| compound | symmetry | case | functional | remark | result | expt. |
|---|---|---|---|---|---|---|
| Cs2PoBr5Cl | I4mm, no. 107 | - | r2SCAN | - | volume 37.9 A^3/atom | - |
| Mg2VO4 | I4_1/amd, no. 141 | - | r2SCAN+U | - | energy above the convex hull 43 meV per atom; crystallographic density D_x 3.76 g cm⁻³ | Mg2VO4 (spinel, Fd-3m): density = 3.66 g/cm³ (X-ray density) |
| ordered Mg0.25Hg0.5Cd0.25S | I-42m, no. 121 | - | r2SCAN with spin–orbit coupling | - | spin-splitting energy ΔE (VB) 6 meV; spin-splitting coefficient α_VB 0.24 eV Å; SOC-induced conduction-band spin splitting 0.00 meV; SOC-induced spin-splitting parameter α (conduction band) 0.10 eV Å | - |
| monoclinic zirconium dioxide | P2_1/c, no. 14 | C at the O position (C_O), on the 4e position, fractional coordinates 0.05, 0.76, 0.02 | r2SCAN with HSE06 band edges | - | (4+/3+) charge transition level above the VBM 2.34 eV; (4+/3+) charge transition level below the CBM 2.87 eV; (+/-) charge transition level above the VBM 2.80 eV; (+/-) charge transition level below the CBM 2.41 eV; (-/2-) charge transition level above the VBM 2.83 eV; (-/2-) charge transition level below the CBM 2.38 eV | - |
| Sc4HfNi5 | P4/mmm, no. 123 | - | r2SCAN | - | calculated E_g (with SOC) 0.00 eV | - |
| alpha-stannous fluoride | - | - | r2SCAN | - | static ε_r 23.0 | - |
| Ru2PtNiAl4 | P4mm, no. 99 | lattice parameters set to Ru2CoNiAl4 values | MACE-MPA-0 (machine-learned potential) | - | elastic constant C44 124.9 GPa; Voigt-Reuss-Hill Poisson ratio ν_VRH 0.315; longitudinal wave speed c_L in a polycrystal 6.612 km/s; polycrystalline shear wave velocity 3.439 km/s; elastic-constant Debye temperature T_D 490.4 K | - |
| Sc3NiPt2Sn3 | P-62m, no. 189 | - | r2SCAN | metallic, and in good metals electrons carry most of the heat | Pugh's ductility index (B/G) 1.97; speed of longitudinal sound waves 4.78 km/s; transverse sound velocity 2.63 km/s; average sound velocity 2.93 km/s; Debye characteristic temperature 329 K; lower limit of lattice thermal conductivity 0.79 W m-1 K-1 | - |
| CoTeSe2 | C2/m, no. 12 | - | r2SCAN | - | EFG V_zz (Co) 3.22 ×10²¹ V/m²; quadrupole asymmetry parameter for cobalt 0.10; Co quadrupolar coupling constant C_Q (absolute value) 32.7 MHz; frequency of the uppermost Co NQR line 7.00 MHz; EFG V_zz (Te) 59.6 ×10²¹ V/m²; quadrupole asymmetry parameter for tellurium 0.06 | - |
| tetragonal cobalt(II) selenide | - | - | r2SCAN+rVV10 | - | logarithmic derivative of the magnetic moment with respect to volume 1.01; bulk modulus under hydrostatic loading 32.6 GPa | - |
| Sr5MnS6 | C2/m, no. 12 | - | r2SCAN+rVV10 | - | valence-band separation E_v1 − E_v2 within the VBM spin channel 0.00 eV | - |
| amorphous (In2O3)0.393(GeO2)0.326(ZnO)0.193(Al2O3)0.089 | - | - | r2SCAN+rVV10 | a learned potential made the glass | constant-volume specific heat (harmonic approximation, 500 K) 0.499 J/(g K); constant-volume specific heat (harmonic approximation, 600 K) 0.516 J/(g K) | - |
| tetradymite-type Bi2Te2Se | R-3m, no. 166 | - | r2SCAN+rVV10 | - | energy above the convex hull 0.0 meV per atom; cohesion energy 2.91 eV per atom; crystallographic density D_x 7.56 g cm⁻³; SOC-corrected formation energy -0.261 eV per atom | density = 7.5 g/cm³ (kawazulite), formation enthalpy = -101.6 kJ/mol (powder, 298 K, EMF of concentration cells) |
| AsS2 | C2 | - | r2SCAN+rVV10 and r2SCAN | - | elastic constant C44 4.0 GPa; elastic constant C55 4.8 GPa; elastic constant C66 19.9 GPa; elastic constant C15 0.9 GPa; elastic constant C25 -0.3 GPa; elastic constant C35 -0.8 GPa | - |
| ordered Cd0.25Zn0.75S | Amm2, no. 38 | lattice parameters set to MgZn3S4 values | r2SCAN | - | static ε_r 8.5 | - |
| KPbVCl6 | P312, no. 149 | - | r2SCAN+U+rVV10 | - | mean energy of the filled vanadium 3d states measured from the valence band edge -2.12 eV; chlorine 3p occupation number per atom 5.5; mean energy of the filled chlorine 3p states measured from the valence band edge -2.54 eV | - |
| MoRh2Cu | Pmmn, no. 59 | - | r2SCAN | - | molybdenum 4d occupation number per atom 5.1; DOS-weighted average of E − E_F over occupied Mo 4d states -3.20 eV; rhodium 4d occupation number per atom 8.2; DOS-weighted average of E − E_F over occupied Rh 4d states -3.14 eV; copper 3d occupation number per atom 9.6; DOS-weighted average of E − E_F over occupied Cu 3d states -3.26 eV | - |
| VAs3O9 | Cc, no. 9 | - | r2SCAN+U shifted to the HSE06 gap | - | absorption threshold for vertical transitions at α = 1 μm⁻¹ 3.62 eV; calculated offset of the absorption onset above the band gap 0.24 eV; absorption threshold for vertical transitions at α = 10 μm⁻¹ 5.55 eV; direct absorption coefficient at 589 nm 0.00 per μm; limiting efficiency of a 0.5-micrometre-thick solar cell based on the direct absorption spectrum 0.6 % | - |
| potassium μ-oxo-bis(pentachlororuthenate(IV)) | I4/mmm, no. 139 | - | r2SCAN+rVV10 | - | band gap pressure coefficient -49.4 meV/GPa; calculated derivative of the band gap with respect to ln V 1.03 eV; calculated hydrostatic deformation potential of the lowest direct gap (dE/d ln V) 0.98 eV; bulk modulus under hydrostatic loading 20.8 GPa | - |
| ordered In0.5Ga0.5Se | P3m1, no. 156 | applied [11-20]–[0001] shear of +3% | rVV10 | without LO-TO splitting | top zone-centre optical mode 249 cm-1 | - |
| BaSrIrGe | R3m, no. 160 | - | r2SCAN+rVV10 | - | average QTAIM atomic volume of Ba 40.4 Å^3; average QTAIM atomic volume of Sr 42.5 Å^3; average QTAIM atomic volume of Ir 32.1 Å^3; average QTAIM atomic volume of Ge 22.9 Å^3 | - |
| MgLa2GeO6 | C2/m | - | PBEsol | - | volume 11.6 A^3/atom | - |
| Ca3Cu3(AsO4)4 | P21/c | - | r2SCAN+U | - | energy above the convex hull 0.0 meV per atom; crystallographic density D_x 4.18 g cm⁻³ | - |
| MnCuAuGa | F-43m, no. 216 | - | r2SCAN | - | net magnetic moment μ 1.02 μ_B/atom | - |
| Ge4Sn2SeTe5 | P3m1 | - | PBEsol | - | volume 27.0 A^3/atom | - |
| ordered Cd0.25Zn0.75O | Pmm2, no. 25 | - | PET-OMat-S+D3(BJ) (machine-learned potential) | - | incompressibility 124 GPa | - |
| Cs2Cu2PaSe4 | C2/m, no. 12 | - | r2SCAN+rVV10 | - | Cu–Se nearest-neighbor distance 2.46 Å; Pa–Se nearest-neighbor distance 2.85 Å; Cs–Se nearest-neighbor distance 3.51 Å | - |
| TiMoNbIr | F-43m, no. 216 | - | HISS | - | DOS near E_F (about ±0.2 eV) 0.250 states/eV per atom; mean carrier speed at the Fermi energy 2.990 10⁵ m/s | - |
| Sc3SeS2 | Immm | - | r2SCAN | - | scandium 3d occupation number per atom 2.0; DOS-weighted average of E − E_F over occupied Sc 3d states -3.50 eV; selenium 4p occupation number per atom 4.8; DOS-weighted average of E − E_F over occupied Se 4p states -5.19 eV; sulfur 3p occupation number per atom 4.8; DOS-weighted average of E − E_F over occupied S 3p states -5.73 eV | - |
| MnInGaO4 | Imma | - | r2SCAN+U | - | electron m* (∥ a) 0.25 mₑ; electron effective mass along the c axis 0.26 mₑ; effective electron mass in the b direction 0.27 mₑ | - |
| C6H3ClF5N | P-1 | - | r2SCAN+rVV10 | - | hole effective mass m_h* at 9° from the b* axis 5.6 mₑ; hole mass along an axis tilted 32° from [101] 9.2 mₑ; hole mass along an axis tilted 20° from [10−1] 13 mₑ | - |
| ordered ReAl0.5Ga0.5Si | P4mm, no. 99 | 1:1 superlattice | PBEsol | doubtful: the gap is so narrow that the bands may be inverted | hole effective mass (harmonic mean over directions) 0.246 mₑ | - |